Simulation summary

Calculations on pyrochlore O7Pu2Zr2 with r2SCAN meta-GGA yield a Zr–O nearest-neighbor distance of 2.09 Å and a Pu–O nearest-neighbor distance of 2.31 Å. Calculations on Y2Ni3Ge (R-3m) with r2SCAN meta-GGA yield an absorption cross section per particle volume (C_abs/V) for a small sphere immersed in water, 400 to 700 nm of 19 μm²/μm³ and an absorption cross section per particle volume (C_abs/V) for a small sphere immersed in water, 700 to 1350 nm of 4.8 μm²/μm³. With r2SCAN meta-GGA, we obtain for FePtSn2Ta2 (I-42d) a mean Bader effective charge QB of Ta of 1.27 e, a mean Bader effective charge QB of Fe of -0.93 e, a mean Bader effective charge QB of Pt of -1.87 e and a mean Bader effective charge QB of Sn of 0.13 e. With r2SCAN meta-GGA, we obtain for AgGeYb (P-62m) a magnetic moment on the ytterbium atom of 0.36 Bohr magnetons. As measured, it has an ordered moment of 1.62 μB (for Yb, neutron diffraction). With r2SCAN meta-GGA, we obtain for dilute-limit Sn incorporation in NiPRh (P4/nmm) (remark: it replaces P; with a chemical potential of -1.65 eV for the replaced atom) a solution enthalpy referenced to the pure solute element of 0.41 eV. With r2SCAN meta-GGA, we obtain for Ag4RuSc5 (P4/mmm) a DOS at the Fermi level of 0.63 per eV per atom. Calculations on an excess electron self-trapped as a small polaron in Cu2RbS4V (Ama2) with r2SCAN meta-GGA yield a self-trapping energy of 0.06 eV, a level depth from the CBM (E_CBM − E) of 0.26 eV and a lattice deformation energy of 0.20 eV. Calculations on VCo8 (I4/mmm) with r2SCAN + SOC yield a spin magnetization of 1.37 T. Calculations on solid hydrogen peroxide (HO) (+2.4% biaxial strain parallel to (110), zero out-of-plane strain) with r2SCAN+D3(BJ) (remark: without LO-TO splitting) yield a highest-frequency Γ mode without LO–TO splitting of 3381 cm-1. With r2SCAN meta-GGA, we obtain for ordered Ba0.5Sr0.5Si (Amm2) a free-carrier plasma energy without interband screening of 2.04 eV, a lowest unscreened intraband plasma energy over electric-field directions of 1.12 eV, a lowest-energy plasmon of 11.20 eV, a fraction of incident sunlight absorbed by an opaque specimen of 62 %, a VLT (10 nm film) of 36 % and an energy width ΔE of the hyperbolic window of 0.00 eV. Calculations on Sn substituting for Bi in AgBiCa (P6_3mc) (under the most favorable growth conditions for the defect) with r2SCAN+rVV10 with HSE06 band edges (remark: Its formation energy is below zero at every Fermi level, so either the crystal takes up this defect in bulk, or a competing phase that would limit it isn't listed) yield a midgap formation energy of -0.30 eV. Calculations on Ag3La3Y2 (Immm) with r2SCAN meta-GGA yield an electron count per formula unit in the interstitial region of 0.20. Calculations on free carriers (electrons) in defect chalcopyrite zinc indium telluride with HSE06 + SOC yield a Seebeck coefficient at 600 K and a carrier concentration of 1e+18 cm⁻³ of -440 μV/K, a Seebeck coefficient at 600 K and a carrier concentration of 1e+19 cm⁻³ of -269 μV/K, a Seebeck coefficient at 600 K and a carrier concentration of 1e+20 cm⁻³ of -160 μV/K and a Seebeck coefficient at 600 K and a carrier concentration of 1e+21 cm⁻³ of -79 μV/K. With r2SCAN meta-GGA, we obtain for Au4BaLa4 (Immm) a mean E_vac for a set of vacancies of 1.27 eV. With r2SCAN meta-GGA, we obtain for a (10-10)-oriented surface of Al2Pt3Zr (P6_3/mmc) (outermost layer a half-occupied layer of ZrPt, subsurface PtAl) a mean in-plane tensile surface stress of 1.1 N/m. With r2SCAN meta-GGA, we obtain for Ag2Al2SSe3 (C2) (300 K) an intragranular κ_lat along the a axis (grain size 100 nm) of 0.61 W m⁻¹ K⁻¹, an intragrain lattice thermal conductivity along b for a grain size of 100 nm of 0.60 W m⁻¹ K⁻¹ and a κL ∥ c (within one 100 nm grain) of 0.56 W m⁻¹ K⁻¹.